2H-MoSe2: calculated and measured properties

C44
- calculated, PBE0: 2 GPa
- calculated, HSE06+D3: 32.2 GPa
- calculated, r2SCANh: 7.8 GPa
- calculated, r2SCAN: 7.6 GPa
- calculated, PBE+D3: 22 GPa
- calculated, PBE+U: 0.8 GPa
- calculated, revPBE+D3: 33.6 GPa
- calculated, BEEF-vdW: 4.6 GPa
- calculated, LDA: 20.4 GPa
- calculated, optB88-vdW: 13.2 GPa
- calculated, PBEsol: 13.3 GPa
- calculated, optB86b-vdW: 16 GPa
- calculated, vdW-DF2: 6.8 GPa
- calculated, revTPSS: 11.2 GPa
- expt.: 17.75 GPa (Raman spectroscopy)
- expt.: 18.8 GPa (single crystal, micro-Brillouin light scattering)

Lattice constant a
- calculated, PBEsol: 3.269 Å
- calculated, HSE06: 3.281 Å
- calculated, PBE: 3.321 Å
- calculated, optB88-vdW: 3.332 Å
- calculated, SCAN: 3.302 Å
- calculated, HSE06+D3: 3.231 Å
- calculated, optB86b-vdW: 3.301 Å
- calculated, rVV10: 3.361 Å
- calculated, revTPSS: 3.276 Å
- calculated, r2SCAN+D3(BJ): 3.301 Å
- calculated, PBE+U: 3.322 Å
- calculated, PBE0: 3.28 Å
- calculated, r2SCAN: 3.32 Å
- calculated, LDA: 3.248 Å
- expt.: 3.285 Å (2H, XRD)
- expt.: 3.292 Å (X-ray diffraction)
- expt.: 3.288 Å (2H)

Heat capacity at 300 K
- calculated, r2SCAN+rVV10: 68.7 J/(K mol MoSe2)
- expt.: 68.61 J/(mol K) (heat capacity, 298.15 K, adiabatic calorimetry)
- expt.: 70.6 J/(mol K) (heat capacity, 298.15 K)
- expt.: 70.584 J/(mol K) (heat capacity, 298.15 K)
- expt.: 70.59 J/(mol K) (heat capacity, 298.15 K, adiabatic calorimetry)